First-principles data

With r2SCAN+U, we obtain for pseudobrookite Fe2TiO5 a volume of 11.5 Å³ per atom. Experiment gives it a volume of 11.32 Å³/atom (diffraction). Calculations on rubidium vanadium sulfide (Rb2VS3) in C2/m, No. 12 with HSE yield a calculated band gap of 2.02 eV.